Calculated properties

At the r²SCAN+rVV10 level, α-(UO₂)₂(C₂O₄)(OH)₂·2H₂O shows a mean phonon frequency (U) of 142 cm-1, a mean phonon frequency (H) of 1635 cm-1, a mean phonon frequency (C) of 977 cm-1 and a mean phonon frequency (O) of 442 cm-1. According to r²SCAN, CuCa₂NSe in P4/mmm, #123 has a bulk modulus of 81 GPa. According to r²SCAN+rVV10, cubic ScAl₃(100) with a cubic LaRu₂(100) overlayer has a work of separation of 3.72 J/m², a shortest distance across of 2.41 Å and a contact potential of -0.70 eV. At the r²SCAN with HSE06 band edges level, Snᵢ in Ruddlesden-Popper strontium orthostannate in I4/mmm, #139 (defect formation energy minimized over growth conditions) (remark: further charges may be stable) shows a formation energy with Fermi level at valence band top (charge +4) of -4.88 eV, a formation energy with Fermi level at valence band top (charge +3) of -2.72 eV, a formation energy with Fermi level at valence band top (charge +2) of -1.18 eV, a formation energy with Fermi level at valence band top (charge +1) of 2.74 eV and a formation energy with Fermi level at valence band top (charge 0) of 6.66 eV. At the r²SCAN level, Rh₂PdK₂O₆ in C2/m, #12 shows an energy above hull of 0.0 meV/atom, a cohesive energy of 4.22 eV/atom and a density of 5.41 g/cm³. At the r²SCAN level, the (001) facet of Ti₄NiS₈ in C2/m, #12 (terminated by 2 S, with NiTi₂ beneath and, on the other side, terminated by 2 S, with 2 Ti beneath) shows a mean surface energy of 0.60 J/m² and a mean tensile surface stress averaged over directions of 0.8 N/m. According to r²SCAN, GaNbHf₂ in P4/mmm, #123 has a colour CIELAB (L*) of 75, a colour CIELAB (a*) of 2, a colour CIELAB (b*) of -1 and a colour CIELAB (C*) of 3. At the r²SCAN level, FrRhS₂O₈ in P1̄, #2 shows a field gradient Vzz (Fr) of 14.7 ×10²¹ V/m², a field gradient's asymmetry (Fr) of 0.61, a field gradient Vzz (Rh) of -2.09 ×10²¹ V/m², a field gradient's asymmetry (Rh) of 0.37, a field gradient Vzz (S) of -2.39 ×10²¹ V/m² and a field gradient's asymmetry (S) of 0.12. At the r²SCAN level, Sc_Al in melt-quenched amorphous Al₀.₅N₀.₅ (site-averaged) (remark: the same calculation in HSE06 failed its lab check in oxides; a learned potential made the glass) shows a transition level above valence band (+1/0) of -0.01 eV and a transition level above valence band (0/-1) of 2.80 eV. According to HSE06 with spin–orbit coupling, Ca₅As₃F in I4/mcm, #140 has a undoped conductivity over relaxation time (a, 900 K) of 0.00079 ×10¹⁸ per Ω m s and a undoped conductivity over relaxation time (c, 900 K) of 0.00043 ×10¹⁸ per Ω m s. At the r²SCAN with HSE06 band edges level, Vac_O in ordered Ga₁.₇₅Al₀.₂₅O₃ in P1̄, #2 (Wyckoff 2i, x = 0.45, y = 0.22, z = 0.44, growth conditions giving the defect its lowest formation energy) (remark: further charges may be stable) shows a formation energy with Fermi level at valence band top (charge +2) of -4.05 eV, a formation energy with Fermi level at valence band top (charge +1) of -0.97 eV and a formation energy with Fermi level at valence band top (charge 0) of 1.65 eV. At the LDA level, ordered Ba₀.₇₅Sr₀.₂₅O in Pm3̄m, #221 (applied [110]–[001] shear of +4.5%) shows an energy relative to the unstrained cell of 4.745 meV/atom and a shear stress of 1.747 GPa. According to r²SCAN, Ru₂CaSiP in I4mm, #107 has an elastic constant (C11) of 273 GPa, an elastic constant (C12) of 108 GPa, an elastic constant (C13) of 72.8 GPa, an elastic constant (C33) of 155 GPa, an elastic constant (C44) of 75.4 GPa and an elastic constant (C66) of 136 GPa. At the PET-OMat-S+D3(BJ) (machine-learned potential) level, BiInS in C2/m, #12 shows a bulk modulus of 19 GPa. At the r²SCAN level, Mo₄TaTi in Cmmm, #65 shows a formation energy of -0.17 eV/atom. According to r²SCAN, GdNaO₂ in R3̄m, #166 has a bulk modulus of 85 GPa. According to r²SCAN+U+rVV10, Cr₃O₈ in C2/m, #12 has a Neel temperature of 4.6 K, a mean field temperature of 11 K and a Curie Weiss temperature of -7.8 K. According to r²SCAN, Co2TaGa in P63/mmc has a volume of 13.5 Å³/atom. Measurements on Co2TaGa (Fm-3m) find a volume of 12.99 Å³/atom (diffraction). At the r²SCAN level, W₂CuNdO₈ in P1̄, #2 shows an elastic constant (C11) of 151 GPa, an elastic constant (C12) of 81.9 GPa, an elastic constant (C13) of 49.7 GPa, an elastic constant (C22) of 227 GPa, an elastic constant (C23) of 81.5 GPa and an elastic constant (C33) of 108 GPa. According to r²SCAN, Cu₂Mg₂Ca₃P₄ in P3̄m1, #164 has a lattice constant a of 4.106 Å, a lattice constant c of 14.84 Å, a density of 3.218 g/cm³ and a mean distance to the nearest neighbour of 2.591 Å. According to HSE, a random alloy of MgTe0.896Se0.104 in P63mc has a calculated band gap with spin-orbit coupling of 3.01 eV and a calculated gap bowing of 1.64 eV. At the r²SCAN with HSE06 band edges level, Si_P in chalcopyrite cadmium silicon phosphide shows a transition level above valence band (+1/0) of 0.20 eV, a transition level below conduction band (+1/0) of 1.81 eV, a transition level above valence band (0/-1) of 0.82 eV and a transition level below conduction band (0/-1) of 1.19 eV. According to r²SCAN, SnAl₃Pt₄Ca₂ in P4̄m2, #115 has a plasma frequency of 4.64 eV, a rms Fermi velocity of 6.08 ×10⁵ m/s, a resistivity times mean free path of 14.8 ×10⁻¹⁶ Ω m², a lowest plasma frequency of 3.26 eV, a highest plasma frequency of 5.19 eV and a resistivity times mean free path along best axis of 11.8 ×10⁻¹⁶ Ω m². According to r²SCAN, Pd₄LaAs₃ in P4/mmm, #123 has a unscreened plasma energy of free electrons of 4.39 eV, a least unscreened plasma energy over polarisations of 3.80 eV, a lowest plasmon of 13.72 eV, a plasmonic quality −ε1/ε2 at 633 nm of 0.18, a sunlight absorbed by an opaque piece of 45 % and a daylight through a 10 nm film of 36 %.